{"compound": "Ca(SCN)2", "space_group": "C2/c", "method": "r2SCAN meta-GGA", "energy above the convex hull [meV/atom]": 193, "cohesive energy [eV/atom]": 5.20, "ρ [g/cm^3]": 2.14}
{"compound": "Rb3PbCr2Br9", "space_group": "Cm", "method": "r2SCAN+U+rVV10", "energy above the convex hull [meV/atom]": 43, "ρ [g/cm^3]": 4.39, "formation energy with SOC [eV/atom]": -1.358}
{"compound": "rock-salt ScAs", "space_group": "Fm-3m", "method": "r2SCAN meta-GGA", "V/N [Å³/atom]": 20.5, "experiment": "volume 20.39 Å³/atom (diffraction)"}
{"compound": "SbNO", "space_group": "Cc", "system": "+0.5% biaxial strain in the (001) plane", "method": "MS2", "V/N [Å³/atom]": 20.0}
{"compound": "C6H9N5Pd", "space_group": "P-1", "system": "at 2 GPa", "method": "r2SCAN+rVV10", "calculated smallest direct gap [eV]": 3.219}
{"compound": "Zr(S1−xOx)2 (x = 0.064)", "space_group": "P-3m1", "system": "random substitutional alloy", "method": "HSE06 hybrid DFT", "calculated electronic band gap [eV]": 1.82}
{"compound": "Rb3NaTe2", "space_group": "Ibam", "method": "r2SCAN+rVV10", "splitting of the top two valence bands [eV]": 0.00}
{"compound": "Rb2NaMoF6", "space_group": "Fm-3m", "method": "r2SCAN+U", "B/G": 1.80, "longitudinal speed of sound [km s⁻¹]": 4.37, "S-wave velocity VS [km s⁻¹]": 2.47, "mean acoustic wave velocity [km s⁻¹]": 2.74, "Debye temperature [K]": 324, "theoretical minimum κL [W m⁻¹ K⁻¹]": 0.82}